Calculated properties

| crystal | symmetry | case | theory | remark | result | experiment |
|---|---|---|---|---|---|---|
| GaAlN2 | P4/mmm | -1% uniaxial strain along [001] | DFT (r2SCAN) | without LO-TO splitting | maximum zone-center phonon frequency (no LO-TO splitting) 696 1/cm | - |
| Mn3P3N8 | R-3m | - | DFT (PBE) | - | mass density 5.16 g/cc; E_coh 4.78 eV per atom; total DOS at the Fermi energy 0.21 per eV per atom | - |
| SrSi | #63 | - | DFT (PBEsol) | - | mass density 3.594 g/cc; ⟨dNN⟩ 2.843 Å; a 4.746 Å; b-axis length 11.26 Å; lattice constant c 4.002 Å; mean distance d_avg of the 15 nearest atoms from the Sr site 3.611 Å | density = 3.49 g/cm³ (X-ray), a = 4.826, b = 11.337, c = 4.052 Å (on the paper's own axes) |
| NiTe | R-3m | - | phonons alone in PBEsol, at 300 K | - | electron MFP at 300 K 6.5 nm | - |